Simulation summary

Crystal	Symmetry	System	Theory	Remark	Result	experiment
alarsite (AlAsO₄)	-	-	HSE06	-	calculated minimum direct band gap 6.35 eV	-
GaMo4Se8	F-43m	-	HSE06	-	calculated E_g 0.9 eV	-
monoclinic C₁₄H₈O₂	P2₁/c	-	HSE06	-	calculated E_g 2.7 eV	-
trigonal CrCu₂GaO₄(10-10) surface	P-3m1	outermost layer CuO₂, subsurface GaCr	r²SCAN+U	-	surface energy γ 1.1 J m-2	-
orthorhombic NiScZn₄	Pmma	Ta-on-Sc substitution, 1 in 4	MACE-MPA-0 (machine-learned potential)	-	substitutional energy 1.7 eV	-
YTiₓAl₁₋ₓO₃ (x = 0.25)	Pnma	random solid solution	r²SCAN+U	-	average magnitude of the local Ti spin moment (atomic spheres) 0.66 μB	-
cubic MgRh₂Si	Fm-3m	-	r²SCAN	-	11 component of the elastic stiffness tensor in Voigt notation 337 GPa; 12 component of the elastic stiffness tensor in Voigt notation 132 GPa; 44 component of the elastic stiffness tensor in Voigt notation 84.8 GPa	-
monoclinic ordered Mg₀.₂₅Hg₀.₇₅Se	Pc	+2% uniaxial strain along [001], other dimensions held	PET-OMAD-S (machine-learned potential)	-	strain energy per atom 2.509 meV/atom; stress along the uniaxial loading direction (positive for tension) 1.416 GPa	-
tetragonal FGa	P4/nmm	-	r²SCAN	-	V/N 16 Å^3/atom	-
trigonal Al₂NTi₆	P-3m1	-	r²SCAN	-	magnetic moment 0.0 μB/atom	-
cubic BaCuSi	P2₁3	-	SCAN+rVV10	-	electronic density of states near the Fermi level (within about 0.4 eV) 0.534 states/eV per atom	-
orthorhombic AlIr₂Sc₂	Immm	-	r²SCAN	metallic, and in good metals electrons carry most of the heat	bulk modulus divided by modulus of rigidity 3.07; speed of sound (longitudinal) 4.85 km s⁻¹; v_t 2.31 km s⁻¹; mean acoustic wave velocity 2.60 km s⁻¹; Debye temperature 297 K; theoretical minimum κ_L 0.78 W/mK	-
trigonal Ra₂Se₃Sr	P-3m1	Se vacancy, site 2d at 1/3 2/3 0.85, in the growth that favours it most	r²SCAN+rVV10 with HSE06 band edges	further charges may be stable	E_form at the VBM (q = +2) -3.67 eV; E_form at the VBM (q = +1) -2.12 eV; E_form at the VBM (q = 0) 0.56 eV	-
orthorhombic Cs₂Te₂	Pbam	hole transport	r²SCAN with spin–orbit coupling	The undoped crystal's own electrons and holes change the coefficient by 10 μV/K or more up to 10¹⁸ per cm³ at 900 K, and the second set's often at heavier doping and lower temperature too. Those values hang on the gap, and on giving electrons and holes the same relaxation time. r2SCAN usually makes a gap too narrow. HSE06 gives these bands a gap of 1.74 eV	maximum PF/τ at 300 K with a Seebeck coefficient of at least 100 μV/K in magnitude 5.4 ×10¹⁰ W/(m K² s)	-
monoclinic C₄CsF₉O₃S	P2₁	-	HSE06	-	calculated E_g 7.6 eV	-
orthorhombic AgGa₂La₆	Immm	-	r²SCAN	-	La 5d projected DOS at the Fermi level (states/eV per La atom) 0.93; La 4f projected DOS at the Fermi level (states/eV per La atom) 0.092; Ag 4d projected DOS at the Fermi level (states/eV per Ag atom) 0.077; Ga 4s projected DOS at the Fermi level (states/eV per Ga atom) 0.020; Ga 4p projected DOS at the Fermi level (states/eV per Ga atom) 0.46	-
monoclinic AlH₆O₆P₃	C2/c	-	r²SCAN	-	hull distance 33 meV/atom; cohesive energy 4.27 eV per atom; volumetric mass density 2.11 g/cm3	-
orthorhombic N₄PtZr₆	Cmcm	-	r²SCAN	-	Im ε_inter at ħω = 3 eV 7.9; Im ε_inter at ħω = 5 eV 7.8	-
tetragonal CaFeMnSi₂	I-4m2	-	MACE-MPA-0 (machine-learned potential)	-	V/N 16 Å^3/atom	-
triclinic IO₃	P-1	-	r²SCAN+rVV10	-	I 5p orbital occupancy per atom 1.8; normalized first moment of the occupied I 5p projected density of states about the VBM -5.44 eV; O 2p orbital occupancy per atom 4.8; normalized first moment of the occupied O 2p projected density of states about the VBM -2.15 eV	-
La4N2S3	Pnnm	(010) surface, ending in S over La, from the bulk band edges	r²SCAN	-	E_vac − E_CBM 3.1 eV	-
Au7Li	I4/mmm	on the lattice of Au7Cu	r²SCAN	doubtful	electronic density of states near the Fermi level (within about 0.2 eV) 0.253 states/eV per atom	-
rhombohedral Ni₃Se₂(11-20) surface	R32	outermost layer half a plane of Ni, subsurface 2 Se	r²SCAN	-	work function φ 4.4 eV	-
hexagonal CaSnZn	P6₃mc	-	r²SCAN	-	modulus of the zinc nuclear quadrupole coupling e²Qq/h 9.01 MHz; highest nuclear quadrupole resonance frequency of zinc 2.70 MHz; Sn-site V_zz 3.75 ×10²¹ V/m²; asymmetry parameter of the electric field gradient at Sn 0.00	-
rhombohedral CrS₈Zr₃	R-3m	-	r²SCAN+rVV10	-	DOS at the Fermi level 0.54 per eV per atom	-
Ca3SbTe	Cmce	-	HSE06	-	calculated E_g 0.6 eV	-
CuFeS2	I-42d	-	r²SCAN and HSE06	-	optical dielectric constant 10.2; ionic dielectric constant ε_ion 2.92; n 3.19; double refraction 0.009; optical reflectivity at photon energies below E_g 0.273; high-frequency polarizability α_∞ 12.9 Å³ per formula unit	-
Y6AsTe5	C2/m	-	r²SCAN+rVV10	-	incompressibility 66 GPa	-
demicheleite-(I) (BiIS)	Pnma	-	r²SCAN	-	V/N 33 Å^3/atom	volume = 29.62 Å³/atom (diffraction)
tetragonal InNb₂Ti	P4₂/mmc	-	HISS	-	V/N 18 Å^3/atom	-
cubic BaIrO₃	Pm-3m	-	MS2	-	V/N 13 Å^3/atom	volume = 13.79 Å³/atom (diffraction)
hexagonal PbI₂(0001) [4H polytype] grown on cubic AlAs(110)	-	-	r²SCAN+rVV10	-	work per unit area to separate the interface into two free surfaces 0.20 J m-2; shortest interfacial contact distance 3.77 angstrom; interface dipole -0.19 eV	-